Calculated properties

Task: estimate the r2SCAN meta-GGA result for ordered Hf0.5Ti2.5Ru2 (P4/mmm).
Answer: elastic shear modulus 97.9 GPa, E 250 GPa, negative ratio of transverse to axial strain 0.28, mass density 8.88 g/cm³, bulk modulus of elasticity 186 GPa and Ranganathan–Ostoja-Starzewski anisotropy index 0.27

Q: What does r2SCAN meta-GGA give for Al2Ca5N4 (Cmce)?
A: The elastic shear modulus is 52.9 GPa, the E is 128 GPa, the negative ratio of transverse to axial strain is 0.22, the mass density is 2.66 g/cm³, the bulk modulus of elasticity is 75.1 GPa and the Ranganathan–Ostoja-Starzewski anisotropy index is 0.02.

Task: estimate the r2SCAN meta-GGA result for CoFeMn6 (P4/mmm).
Answer: elastic shear modulus 79 GPa

Task: estimate the r2SCAN meta-GGA result for Ge4La2MgPd3 (P-4m2).
Answer: elastic shear modulus 42.3 GPa, E 111 GPa, negative ratio of transverse to axial strain 0.32, mass density 7.55 g/cm³, bulk modulus of elasticity 101 GPa and Ranganathan–Ostoja-Starzewski anisotropy index 0.46

Q: What does r2SCAN meta-GGA give for C16Lu7Nb8Sr (P-1)?
A: The elastic shear modulus is 154 GPa and the E is 369 GPa.

Q: What does r2SCAN meta-GGA give for monoclinic gallium oxide?
A: The elastic shear modulus is 79.5 GPa and the E is 208 GPa.
When Ga2O3 (C2/m) is measured, the shear modulus is 79.9 GPa (single crystal, resonant ultrasound spectroscopy) and the Young's modulus is 261 GPa (β, single crystal, thin suspended crystal, nanomechanical resonator).

Q: What does r²SCAN+U give for double perovskite Ca2FeO6W?
A: The elastic shear modulus is 65 GPa and the E is 171 GPa.

Q: What does r2SCAN meta-GGA give for CsF6Ga3O6Se2 (P6_3mc)?
A: The elastic shear modulus is 26.6 GPa, the E is 65.1 GPa, the negative ratio of transverse to axial strain is 0.22, the mass density is 4.39 g/cm³, the bulk modulus of elasticity is 31.7 GPa and the Ranganathan–Ostoja-Starzewski anisotropy index is 2.0.

Q: What does r²SCAN+rVV10 give for LaSb6Y5 (C2/m)?
A: The elastic shear modulus is 39.0 GPa, the E is 97.2 GPa, the negative ratio of transverse to axial strain is 0.25, the mass density is 5.98 g/cm³, the bulk modulus of elasticity is 63.9 GPa and the Ranganathan–Ostoja-Starzewski anisotropy index is 1.2.

Q: What does r2SCAN meta-GGA give for zirconium(IV) nitride (Zr3N4) (Pnma)?
A: The elastic shear modulus is 121 GPa and the E is 306 GPa.
When Zr3N4 (Pnma) is measured, the Young's modulus is 171.5 GPa (film, mean of five paired hardness and modulus readings).

Task: estimate the r²SCAN+U result for O4TiV2 (Cm).
Answer: elastic shear modulus 62 GPa and E 168 GPa

Q: What does r2SCAN meta-GGA give for IrSbTe (P2_13)?
A: The elastic shear modulus is 88.6 GPa, the E is 218 GPa, the negative ratio of transverse to axial strain is 0.23, the mass density is 10.9 g/cm³, the bulk modulus of elasticity is 133 GPa and the Ranganathan–Ostoja-Starzewski anisotropy index is 0.14.
Measurements on it find a density of 11.2 g/cm³ (pyrite type, 298 K, ordered, X-ray density).

Task: estimate the r2SCAN meta-GGA result for tychite (C4Mg2Na6O16S).
Answer: elastic shear modulus 38.1 GPa, E 95.3 GPa, negative ratio of transverse to axial strain 0.25, mass density 2.62 g/cm³, bulk modulus of elasticity 63.4 GPa and Ranganathan–Ostoja-Starzewski anisotropy index 0.02
When C4Mg2Na6O16S (Fd-3) is measured, the density is 2.588 g/cm³ (tychite).

Q: What does r2SCAN meta-GGA give for MgCo3B2 (P6422)?
A: The elastic shear modulus is 87.5 GPa, the E is 229 GPa, the negative ratio of transverse to axial strain is 0.31, the mass density is 6.27 g/cm³, the bulk modulus of elasticity is 197 GPa and the Ranganathan–Ostoja-Starzewski anisotropy index is 1.3.

Q: What does r2SCAN meta-GGA give for Mg3TiZr12 (P4/mmm)?
A: The elastic shear modulus is 41.0 GPa, the E is 106 GPa, the negative ratio of transverse to axial strain is 0.29, the mass density is 5.64 g/cm³, the bulk modulus of elasticity is 83.7 GPa and the Ranganathan–Ostoja-Starzewski anisotropy index is 0.51.

Task: estimate the r2SCAN meta-GGA result for Al2CHoMn2 (P4/mmm).
Answer: elastic shear modulus 101.2 GPa and E 244 GPa